crystal & symmetry & system & observed & theory & remark & result \\
\hline
Hf₅Mn₄Co & P4/mmm & - & - & r²SCAN & metallic, and in good metals electrons carry most of the heat & Pugh's ductility index (B/G) 2.08; compressional wave velocity 4.16 km/s; transverse sound velocity 2.25 km/s; average speed of sound 2.51 km/s; Debye temperature θD 293 K; amorphous limit of the lattice thermal conductivity 0.74 W/m·K \\
ScTaB₃ & Cmcm & - & - & r²SCAN & - & second-order elastic constant C11 443 GPa; second-order elastic constant C12 118 GPa; second-order elastic constant C13 118 GPa; second-order elastic constant C22 553 GPa; second-order elastic constant C23 72.0 GPa; second-order elastic constant C33 564 GPa \\
CoSb₂O₆ & P3̄1m & - & CoSb2O6 (P42/mnm): optical gap = 1.82 eV (powder, UV-visible spectroscopy) & HSE & - & calculated energy band gap 3.2 eV \\
ordered Mg₀.₇₅Zn₀.₂₅O & Pmmm & at 300 K & - & r²SCAN & - & cubic-to-harmonic force ratio in percent at classical thermal displacements 13; 4ph percentage of the scattering rate of heat-carrying modes 9; wave-like tunneling share of κL in percent 3 \\
Zr6CoAl2 & P-62m & - & - & r²SCAN & - & resistivity–mean free path product along the worst axis 25.7 ×10⁻¹⁶ Ω m²; degree of transport spin polarisation 22 % \\
Sn4As2Te & R-3m & - & - & r²SCAN & - & width of the spectral range with hyperbolic behavior 0.00 eV; metric chroma (C*) 2; lightness index L* 90; CIELAB red–green component 1; color coordinate b* -1; minimum plasma energy over polarizations 3.20 eV \\
AgCuZn₂Au₂Si₂Te₈ & P4̄ & - & - & HSE & - & calculated energy band gap 1.1 eV \\
In₄AsS₃ & I4/mmm & - & - & r²SCAN & - & mean net atomic charge of In from Bader analysis 0.99 e; mean net atomic charge of As from Bader analysis -0.83 e; mean net atomic charge of S from Bader analysis -1.05 e \\
Ag₃Cu & I4/mmm & - & - & PET-OMat-S (machine-learned potential) & - & B0 96 GPa \\
chalcopyrite ZnSnN₂ & I4̄2d & interstitial hydrogen (Hᵢ), in the growth that favours it most & - & r2SCAN with HSE06 band edges & - & formation energy at the VBM for charge state +1 -0.46 eV; formation energy at the VBM for charge state 0 0.71 eV \\
Zr₂NiAl₃ & P6₃/mmc & - & - & r²SCAN & - & interband ε2 averaged over 800–2500 nm 33 \\
K₂HoPuO₆ & Fm3̄m & - & - & r2SCAN shifted to the HSE06 gap & 4f levels left out & long-wavelength limit of the optical refractive index n∞ 2.14; optical dielectric constant 4.57; n at 589 nm 2.27; Abbe no. 9.1; threshold energy for direct absorption of 1 per micrometer 3.18 eV; calculated blueshift of the absorption onset from the bandgap 0.03 eV \\
Tl3Bi3US8 & R-3m & - & - & r2SCAN+rVV10 & - & n-type DOS effective mass 0.23 m_0; effective density of states in the conduction band at 300 K 2.8e+18 cm⁻³; energy offset of the next same-spin conduction band 0.36 eV; effective hole mass 42 m_0; density of states effective mass of holes 13 m_0; effective density of states at the valence band edge at 300 K 1.2e+21 cm⁻³ \\
K₂Sb₂TeSe₃ & P1 & - & - & r²SCAN & - & electron effective mass m* 0.37 m_0 \\
In₂MoO₆ & P4₂/mnm & vacancy on the indium sublattice (V(In)), in the growth that favours it most & - & r2SCAN with HSE06 band edges & - & formation energy at the VBM for charge state +2 1.65 eV; formation energy at the VBM for charge state 0 3.83 eV; formation energy at the VBM for charge state -3 7.58 eV \\
Ba₂TiSnO₆ & Fm3̄m & electron carriers & - & HSE06 + SOC & - & Seebeck coefficient S at T = 300 K and doping concentration 1e+18 cm⁻³ -472 uV/K; Seebeck coefficient S at T = 300 K and doping concentration 1e+19 cm⁻³ -279 uV/K; Seebeck coefficient S at T = 300 K and doping concentration 1e+20 cm⁻³ -124 uV/K \\
Sr2Ru2Si2C & C2/m & - & - & r²SCAN & - & second-order elastic constant C44 49.2 GPa; second-order elastic constant C55 36.8 GPa; second-order elastic constant C66 49.2 GPa; second-order elastic constant C15 -3.5 GPa; second-order elastic constant C25 9.3 GPa; second-order elastic constant C35 -23.1 GPa \\
Ag₇SeS₂F₂ & Imm2 & - & - & r²SCAN & - & principal EFG component Vzz at the F site -1.39 ×10²¹ V/m²; electric field gradient asymmetry η at the fluorine nucleus 0.29 \\
Na2PaPuS4 & P2/m & - & - & r²SCAN & - & net spin moment 0.9 μ_B/atom \\
RuRh2Al8 & Immm & - & - & r²SCAN & - & density of electronic states at εF 0.27 per eV per atom \\
Cd12Ge17B8O58 & P-4 & - & volume = 11.02 Å³/atom (293 K, diffraction) & B3LYP & - & cell volume per atom 11 Å^3/atom \\
BaAg₁₀Ga₂ & Fmmm & - & - & r²SCAN & - & Ba 5d contribution to N(EF) in states per eV per Ba atom 0.50; Ag 4d contribution to N(EF) in states per eV per Ag atom 0.039; Ga 4s contribution to N(EF) in states per eV per Ga atom 0.076; Ga 4p contribution to N(EF) in states per eV per Ga atom 0.39 \\
In₃Al₂AsSb₄ & R3m & -0.5% biaxial strain in the (0001) plane & - & B1WC & - & calculated energy band gap 0.4 eV \\
double perovskite Sr₂YTaO₆ & - & - & - & r²SCAN & - & second-order elastic constant C11 245 GPa; second-order elastic constant C12 116 GPa; second-order elastic constant C13 92.4 GPa; second-order elastic constant C22 248 GPa; second-order elastic constant C23 83.5 GPa; second-order elastic constant C33 271 GPa \\